DFT results

SnLi7 (#225) was studied in DFT-r2SCAN, where its density equals 1.83 g/cm³, its cohesive energy equals 1.96 eV/atom and its states at Fermi level equals 0.36 per eV per atom.

NiLuSi2 (#63) was studied in DFT-PBE, where its density equals 7.65 g/cm³, its energy above competing phases equals -27 meV/atom, its cohesive energy equals 5.29 eV/atom and its states at Fermi level equals 0.35 per eV per atom.

SiO2 (Aea2) was studied in DFT-PBE, where its density equals 2.56 g/cm³, its energy above competing phases equals 47 meV/atom and its cohesive energy equals 6.34 eV/atom. In the lab, SiO2 (phase not stated) shows a density of 2.65 g/cm³ (crystalline) and a cohesive energy of 1864.9 kJ/mol, or 6.4428 eV per atom (enthalpy of atomisation at 298 K).

Within DFT-r2SCAN, LuPO4 (#63) is found to have a density of 5.79 g/cm³, an energy above competing phases of 100 meV/atom and a cohesive energy of 6.34 eV/atom. As measured, LuPO4 (I41/amd) has a density of 6.53 g/cm³.

Within DFT-PBE, chalcopyrite SnMgSb2 is found to have a density of 4.48 g/cm³, an energy above competing phases of 19 meV/atom and a cohesive energy of 2.66 eV/atom.

Within DFT-PBE, Gd6O7Se2 (#164) is found to have a density of 7.95 g/cm³, an energy above competing phases of 26 meV/atom and a cohesive energy of 6.45 eV/atom.

As8O13 (#160) was studied in r²SCAN+D4, where its density equals 4.01 g/cm³ and its energy above competing phases equals 22 meV/atom.

Within r²SCAN+rVV10, CsCuSe4 (P212121) is found to have a density of 4.95 g/cm³, an energy above competing phases of -1 meV/atom and a cohesive energy of 3.12 eV/atom.

Within r²SCAN+rVV10, Ho5O5Br3Cl2 (#166) is found to have a density of 6.82 g/cm³ and an energy above competing phases of 11 meV/atom.

Within DFT-r2SCAN, In3Pa (#221) is found to have a density of 9.54 g/cm³, a cohesive energy of 3.65 eV/atom and a states at Fermi level of 1.211 per eV per atom.

FeLi2SiO4 (#111) was studied in r²SCAN+U, where its density equals 3.24 g/cm³ and its energy above competing phases equals 36 meV/atom.

Within DFT-r2SCAN, OsNaRb2O6 (#44) is found to have a density of 5.18 g/cm³ and a cohesive energy of 4.19 eV/atom.

Within DFT-PBE, Al2IrMg (#136) is found to have a density of 6.15 g/cm³, an energy above competing phases of 31 meV/atom, a cohesive energy of 4.49 eV/atom and a states at Fermi level of 0.31 per eV per atom.

KHgF3 (Pnma) was studied in DFT-r2SCAN, where its density equals 5.73 g/cm³ and its cohesive energy equals 2.96 eV/atom.

LaCI (#12) was studied in r²SCAN+rVV10, where its density equals 5.42 g/cm³, its cohesive energy equals 5.57 eV/atom and its states at Fermi level equals 0.32 per eV per atom.

NiYSb (#216) was studied in DFT-PBEsol, where its density equals 7.252 g/cm³, its mean distance to the nearest neighbour equals 2.716 Å, its lattice constant a equals 6.272 Å and its mean distance from the Y site to its 4 nearest neighbours equals 2.716 Å. In the lab, it shows a = 6.312 Å (diffraction).

Zr2I3Br3 (#189) was studied in DFT-r2SCAN, where its density equals 4.31 g/cm³, its energy above competing phases equals 4 meV/atom and its cohesive energy equals 3.76 eV/atom.

Within DFT-r2SCAN, V2(SO4)3 (R-3) is found to have a density of 2.95 g/cm³, an energy above competing phases of -37 meV/atom and a cohesive energy of 4.88 eV/atom.

Within DFT-r2SCAN, La2NiGe2 (C2/m) is found to have a density of 6.97 g/cm³, an energy above competing phases of 54 meV/atom, a cohesive energy of 4.85 eV/atom and a states at Fermi level of 0.67 per eV per atom.

CaSb2Br2 (#166) was studied in rev-vdW-DF2, where its density equals 4.30 g/cm³.

Be2ThCaSi2 (#51) (no spin) was studied in DFT-r2SCAN, where its density equals 5.04 g/cm³, its cohesive energy equals 4.67 eV/atom and its states at Fermi level equals 0.422 per eV per atom.

Within DFT-r2SCAN, PuHg2F8 (#5) is found to have a density of 8.00 g/cm³ and a cohesive energy of 3.64 eV/atom.

NaCl-type CaSe (+2.4% biaxial strain in the (001) plane) was studied in DFT-PBEsol, where its density equals 3.771 g/cm³, its mean distance to the nearest neighbour equals 2.910 Å, its shortest distance from Ca to its first shell of neighbours equals 2.910 Å, its longest distance from Ca to its first shell of neighbours equals 3.002 Å and its strain normal to the (001) plane equals -0.741 %. In the lab, unstrained CaSe (Fm-3m) shows a density of 3.82 g/cm³.

Within r²SCAN+rVV10, Zr2GaZn2N5 (#160) is found to have a density of 6.25 g/cm³, an energy above competing phases of 10 meV/atom and a cohesive energy of 5.31 eV/atom.

Within DFT-r2SCAN, NiCsO2 (#64) is found to have a density of 4.94 g/cm³ and a cohesive energy of 4.01 eV/atom.

Within DFT-r2SCAN, PtSrGe (#62) is found to have a density of 9.12 g/cm³, an energy above competing phases of 142 meV/atom, a cohesive energy of 4.64 eV/atom and a states at Fermi level of 0.49 per eV per atom.

Within r²SCAN+U, FeNi3BaO8 (#12) is found to have a density of 4.59 g/cm³ and an energy above competing phases of 55 meV/atom.

Rb5Mo6As3S3 (P-6m2) (no spin) was studied in r²SCAN+rVV10, where its density equals 5.18 g/cm³, its cohesive energy equals 4.03 eV/atom and its states at Fermi level equals 0.199 per eV per atom.

Within r²SCAN+rVV10, KBiS2 (R-3m) is found to have a density of 4.83 g/cm³, an energy above competing phases of -74 meV/atom and a cohesive energy of 3.36 eV/atom.

Within r²SCAN+rVV10, InNbO4 (P2/c) is found to have a density of 6.27 g/cm³, an energy above competing phases of -58 meV/atom and a cohesive energy of 6.03 eV/atom.

Within r²SCAN+rVV10, PdRu5Th2C2 (#123) (no spin) is found to have a density of 12.18 g/cm³, a cohesive energy of 6.88 eV/atom and a states at Fermi level of 0.585 per eV per atom.

Within DFT-r2SCAN, RbMn2NTe (I4mm) is found to have a density of 4.98 g/cm³ and a cohesive energy of 3.40 eV/atom.